Computed values

Ba2InSbO6 [Fm-3m], substitutional tin on the indium site; HSE06; E(+/0) - E_VBM: 2.62 eV; E_CBM - E(+/0): 0.00 eV
La3Ni4Cu2 [C2/m]; r2SCAN; density of states at the Fermi energy: 0.75 per eV per atom
Cs2CdSn3Se8 [P212121]; r²SCAN+D4; volume: 34.2 Å3/atom [lab value: volume = 33.44 Å³/atom (293 K, diffraction)]
Hf4Ni2Ga5 [P2/m]; r2SCAN; interband imaginary permittivity ε″ at 0.5 eV: 66; interband imaginary permittivity ε″ at 0.75 eV: 49; interband imaginary permittivity ε″ at 1 eV: 35; interband imaginary permittivity ε″ at 1.25 eV: 27; interband imaginary permittivity ε″ at 1.5 eV: 22; interband imaginary permittivity ε″ at 2 eV: 22
NiCoFeO4 [Imma]; HSE06; computed lowest direct bandgap: 2.61 eV
F-43m BP (100) with a P63cm GdInO3 (10-10) overlayer; r²SCAN+rVV10; closest atomic contact across the interface: 1.33 Å; interface dipole (ID): -1.64 eV
Sc2HfB6 [P6/mmm]; r2SCAN; computed VBM–CBM gap: 0.00 eV
ZnGaON [Pmc21]; r2SCAN (remark: signs depend on the cell's orientation); second-order non-linear optical coefficient d31: -16.5 pm/V; second-order non-linear optical coefficient d33: -6.43 pm/V; second-order non-linear optical coefficient d32: -2.64 pm/V